Simulation summary

compound & symmetry & system & theory & remark & result & expt. \\
\hline
gallium(II) sulfide & R-3m & - & r²SCAN+D3(BJ) & - & volume 21.6 Å³/atom & GaS (P63/mmc): volume 21.57 Å³/atom (diffraction) \\
La2Rh3PtSi4 & P-4m2 & - & DFT (r2SCAN) & - & unscreened plasma energy of free electrons 3.90 eV; least unscreened plasma energy over polarisations 1.95 eV; lowest plasmon 16.10 eV; plasmonic quality −ε1/ε2 at 633 nm 0.15; sunlight absorbed by an opaque piece 43 %; daylight through a 10 nm film 37 % & - \\
TiH2 (112) with a SrSn (010) overlayer & - & - & r²SCAN+rVV10 & - & work of separation 1.51 J/m²; shortest distance across 2.41 Å; contact potential -1.21 eV & - \\
B2 CuBe & - & - & DFT (r2SCAN) & - & colour CIELAB (L*) 98; colour CIELAB (a*) -4; colour CIELAB (b*) 9; colour CIELAB (C*) 10 & - \\
Y6BiSe4 & Cmcm & - & r²SCAN+rVV10 & - & formation energy -1.70 eV/atom & - \\
Ti3Te & Pm-3m & - & DFT (r2SCAN) & - & interband ε2 (0.5 eV) 67; interband ε2 (0.75 eV) 47; interband ε2 (1 eV) 33; interband ε2 (1.25 eV) 30; interband ε2 (1.5 eV) 28; interband ε2 (2 eV) 22 & - \\
Ba4Mg5La & P4/mmm & - & r²SCAN+SOC & doubtful & density of states within about 0.2 eV of the Fermi level 0.960 states/eV per atom & - \\
Ba3Dy4O9 & R32 & - & DFT (r2SCAN) & - & largest longitudinal e 0.04 C/m²; largest longitudinal d 0.2 pC/N; largest shear d 4.5 pC/N; size of hydrostatic d 0.0 pC/N; largest longitudinal g 1.0 mV m/N; largest thickness coupling k2 0.0 % & - \\
Sr2Au2Sb & C2/m & - & r²SCAN+rVV10 & - & mean interband ε2 from 800 to 2500 nm 13 & - \\
BaSrPtZn & R3m & - & DFT (r2SCAN) & - & resistivity from phonons at 300 K (in the basal plane) 36.64 μΩ cm; resistivity from phonons at 300 K (along c) 39.13 μΩ cm; electron-phonon coupling constant λ 0.217; electrons' mean free path at 300 K 9.290 nm & - \\
La3IO8 & Cmcm & - & r²SCAN + spin-orbit coupling & - & valence spin splitting 0.00 meV; valence spin splitting coefficient α 0.00 eV Å; conduction spin splitting 0.00 meV; conduction spin splitting coefficient α 0.00 eV Å & - \\
La2CoAl8 & P4/mmm & - & DFT (r2SCAN) & - & states at the Fermi level 0.32 per eV per atom & - \\
InSiAs & Imm2 & F at an interstitial site & r²SCAN+rVV10, against HSE06's band edges & - & defect's donor level, below the conduction-band bottom 0.69 eV; defect's acceptor level, above the valence-band top 0.48 eV; defect's deepest level, from the nearer band edge 0.48 eV & - \\
lithium manganese borate & P-6 & at 600 K & r²SCAN+U & - & lattice thermal conductivity (a) 3.0 W/(m K); lattice thermal conductivity (b) 3.0 W/(m K); lattice thermal conductivity (c) 7.2 W/(m K) & - \\
CaCuF6 & R-3 & - & GAM & doubtful: it includes the strain energy of another functional's geometry & formation energy -2.04 eV/atom & - \\
Mg30ZnTiO32 & P4/mmm & - & hybrid DFT (HSE06) & - & sizes of the largest moments within atomic spheres (Ti) 1.33 μB & - \\
Fm-3m Na2O(111) on P-3m1 Pr2O3(0001), fit 3 & - & - & r²SCAN+rVV10 with HSE06 band edges & 4f levels left out & valence offset (film less substrate) 2.19 eV; conduction offset (film less substrate) 0.583 eV & - \\
AlTi2VO6 & P1 & - & r²SCAN+U & - & vibrational free energy (50 K) 74 meV/atom; vibrational free energy (100 K) 73 meV/atom; vibrational free energy (200 K) 68 meV/atom; vibrational free energy (298 K) 56 meV/atom; vibrational free energy (600 K) -16 meV/atom; vibrational free energy (1000 K) -165 meV/atom & - \\
YPdGe3 & Cmmm & - & DFT (r2SCAN) & - & absorption of a small sphere in water (400 to 700 nm) 14 μm²/μm³; absorption of a small sphere in water (700 to 1350 nm) 4.2 μm²/μm³ & - \\
Zr3RhPtAuZn3 & P-6 & - & DFT (r2SCAN) & - & unscreened plasma energy of free electrons 3.23 eV; least unscreened plasma energy over polarisations 2.48 eV; lowest plasmon 13.56 eV; sunlight absorbed by an opaque piece 42 %; daylight through a 10 nm film 17 %; width of hyperbolic range 0.00 eV & - \\
Sr2IrAgC & P4/mmm & 193Ir Mössbauer spectrum & DFT (r2SCAN) & - & isomer shift against Ir metal (Ir) 1.74 mm/s & - \\
BaPdSnSi2 & I4mm & - & PET-OMAD-S (machine-learned potential) & - & lowest optical phonon at the zone centre (negative if imaginary) 78.34 cm⁻¹ & - \\
Au7P10I & P-31m & - & r²SCAN + spin-orbit coupling & The undoped crystal's own electrons and holes change the coefficient by 10 μV/K or more up to 10¹⁸ per cm³ at 600 K and up to 10¹⁹ at 900 K, and the second set's often at heavier doping and lower temperature too. Those values, of which some even have their sign reversed, hang on the gap, and on giving electrons and holes the same relaxation time. r2SCAN usually makes a gap too narrow. HSE06 gives these bands a gap of 0.83 eV & undoped conductivity over relaxation time (a, 300 K) 5.6e-05 ×10¹⁸ per Ω m s; undoped conductivity over relaxation time (a, 600 K) 0.035 ×10¹⁸ per Ω m s; undoped conductivity over relaxation time (a, 900 K) 0.36 ×10¹⁸ per Ω m s; undoped conductivity over relaxation time (c, 300 K) 5.6e-05 ×10¹⁸ per Ω m s; undoped conductivity over relaxation time (c, 600 K) 0.037 ×10¹⁸ per Ω m s; undoped conductivity over relaxation time (c, 900 K) 0.41 ×10¹⁸ per Ω m s & - \\
HoNiSb (110) with a Pd4Se (110) overlayer & - & - & r²SCAN+rVV10 & this method failed a lab check: work of separation & work of separation 3.10 J/m² & - \\
lanthanum fluoride & P6_3cm & - & DFT (r2SCAN) & has imaginary modes; without LO-TO splitting & highest zone-center phonon 435 cm-1 & - \\
cesium bismuth bromide perovskite & - & missing Cs atom, site 1a at 0 0 0, in the growth that favours it most & r²SCAN+rVV10 with HSE06 band edges & further charges may be stable & formation energy with Fermi level at valence band top (charge -1) 2.23 eV & - \\
orthorhombic Ti3Sn & - & - & DFT (r2SCAN) & - & density 6.03 g/cm³ & Ti3Sn (P63/mmc): density 6 g/cm³ \\
Na3SbO3 & I-43m & N-on-O substitution & hybrid DFT (HSE06) & - & transition level above valence band (0/-1) 1.96 eV; transition level below conduction band (0/-1) 2.13 eV & - \\
Mo3S4Se2 & P3m1 & - & rev-vdW-DF2 & - & formation energy -0.90 eV/atom & - \\
Hf6GaBi2 & P-62m & neutral missing Hf atom (12-fold site), 27-atom cell & DFT (r2SCAN) & - & density of states within about 0.4 eV of the Fermi level 0.552 states/eV per atom & - \\
γ-calcium orthogermanate & - & Li-on-Ca substitution, site 4a at 0 0 0 & r²SCAN with HSE06 band edges & further charges may be stable & zero phonon line (electron capture at charge 0) 3.68 eV; relaxation energy (electron capture at charge 0) 1.21 eV; mean phonon energy (electron capture at charge 0) 58 meV; lower bound on the Huang Rhys factor (electron capture at charge 0) 21.0; classical barrier to nonradiative capture (electron capture at charge 0) 1.26 eV; emission peak if radiative (electron capture at charge 0) 2.47 eV & - \\
Ti3Mn2Au & P4/mmm & - & DFT (r2SCAN) & - & reflectance (450 nm) 45 %; reflectance (550 nm) 46 %; reflectance (633 nm) 51 %; reflectance (650 nm) 53 % & - \\